First-principles data

crystal, symmetry, case, measured, functional, remark, result
Li2HgGeSe4, I-42m, -, -, HSE, -, magnetic moment 0.00 μB per atom
B2 ScAu, -, -, -, GGA-PBEsol, -, density of states within about 0.4 eV of the Fermi level 0.850 states/eV per atom; shear modulus (Hill average) 39.77 GPa; Young's modulus (Hill average) 107.2 GPa; elastic constant C11 148.7 GPa; elastic constant C12 101.5 GPa; elastic constant C44 56.43 GPa
TaMoN2, P-6m2, -, -, PET-OMat-S (machine-learned potential), without LO-TO splitting, highest zone-center phonon 607 cm⁻¹
Pb2SiO3(TeO3), Pmc2_1, -, -, r²SCAN, -, density 6.06 g/cm³; energy above competing phases 47 meV/atom; cohesive energy 4.71 eV/atom
aluminum chloride, R-3c, -, AlCl3 (C2/m): volume = 22.09 Å³/atom (diffraction), GGA-PBE, -, volume 21.2 Å³ per atom
Lu2PtI2, R-3m, -, -, HSE06 with spin-orbit coupling, -, band gap by HSE06 with spin-orbit coupling 0.00 eV; inversion energy by HSE06 (negative if inverted) 2.58 eV
Al2AsSb, P-4m2, ε_biax = +1% in the (001) plane, -, PBEsol+SOC, without LO-TO splitting, highest zone-center phonon 349 cm⁻¹
ScPd2Ga, Fm-3m, -, -, PET-OMAD-S (machine-learned potential), -, longitudinal speed of sound in a polycrystal 4.419 km/s; transverse speed of sound in a polycrystal 1.764 km/s; elastic Debye temperature 238.3 K
silicon, R-3, -, "Si (Fd-3m): density = 2.33 g/cm³ (bulk), cohesive energy = 450 kJ/mol (enthalpy of sublimation)", GGA-PBE, -, density 2.65 g/cm³; energy above competing phases 342 meV/atom; cohesive energy 4.22 eV/atom; states at Fermi level 0.39 per eV per atom
antifluorite beryllium carbide, -, ε_biax = +1.5% in the (001) plane, unstrained Be2C (Fm-3m): density = 2.4 g/cm³, GGA-PBEsol, -, density 2.411 g/cm³; mean distance to the nearest neighbour 1.887 Å; shortest distance from Be to its first shell of neighbours 1.887 Å; longest distance from Be to its first shell of neighbours 1.887 Å; strain normal to the (001) plane -0.087 %
NaBaScSi2O7, P2_1/m, -, -, r²SCAN+U ΔSCF, -, Stokes shift of Eu²⁺ 0.88 eV
Ca2MgP2, Pnma, -, -, G0W0 with the Wannier-Mott model (from r²SCAN), with the Wannier-Mott model standing in for that equation, calculated optical gap by G0W0 and the Bethe-Salpeter equation 2.55 eV
WC-type molybdenum monocarbide, -, -1.5% axial strain in the [11-20] direction, -, PET-OMat-S (machine-learned potential), -, volume 10.3 Å³ per atom
Rb2SbBrCl4, P1, -, -, DD-RSH-CAM with spin-orbit coupling, -, calculated excess of the least direct gap over the band gap by DD-RSH-CAM 0.13 eV
LuScFe3Co, R3m, -, -, r²SCAN, -, volume 15.0 Å³ per atom
SrLaMnO4, I4mm, -, -, r²SCAN, the magnetic order is undecided, magnetic moment 0.57 μB per atom
S2O7I6Cl4, P1, -, -, r²SCAN+D4, -, magnetic moment 0.00 μB per atom
MnB2O4, I-4, -, -, r²SCAN+U, -, volume 8.7 Å³ per atom
Ca2MgAl3, R-3m, -, -, GGA-PBEsol, -, resistivity at 300 K of a square wire 8 nm wide 20.7 μΩ cm
hexagonal close-packed lutetium, -, -, bulk modulus = 47.6 GPa (CRC handbook value), PET-OMAD-S (machine-learned potential), -, bulk modulus 48 GPa
B1 lithium chloride, -, ε_biax = +2.4% in the (001) plane, -, GGA-PBEsol, -, lowest optical phonon at the zone centre (negative if imaginary) 152.9 cm⁻¹
Rb2Sr(O2)2, I-42d, -, -, DD-r²SCANH with spin-orbit coupling, -, calculated band gap 6.25 eV
B2 AuZn, -, -0.5% axial strain in the [111] direction, -, GGA-PBE, -, lowest optical phonon at the zone centre (negative if imaginary) 142.2 cm⁻¹
Ba7HfSn6O21, P4/mmm, -, -, HSE, -, calculated band gap with spin-orbit coupling 2.60 eV; density 7.37 g/cm³; energy above competing phases 4 meV/atom
B2 YRh, Pm-3m, -, volume = 19.77 Å³/atom (diffraction), r²SCAN, -, volume 19.9 Å³ per atom
half-Heusler titanium cobalt antimonide, -, +2.4% axial strain in the [110] direction, -, GGA-PBEsol, -, static dielectric constant 31.1
WZ aluminum arsenide, -, -3.6% axial strain in the [11-20] direction, "unstrained AlAs (zinc-blende, F-43m): electronic permittivity = 8.2", RPBE, -, lowest optical phonon at the zone centre (negative if imaginary) 70.38 cm⁻¹; mean electronic relative permittivity 9.295
LiCo6P4, P-6m2, -, -, r²SCAN, -, volume 11.0 Å³ per atom
SnGe3, P3m1, "neutral Ge vacancy (next to 4 Ge), 36-atom cell", -, GGA-PBEsol, -, density of states within about 0.4 eV of the Fermi level 0.196 states/eV per atom
cesium iron pyrophosphate, P2_1/c, -, -, r²SCAN+U, -, magnetic moment 0.00 μB per atom
HfTiCCl2, P3m1, -, -, r²SCAN+rVV10, -, formation energy -1.69 eV per atom
wurtzite magnesium selenide, P6_3mc, under 3 GPa, -, GGA-PBEsol, without LO-TO splitting, highest zone-center phonon 309 cm⁻¹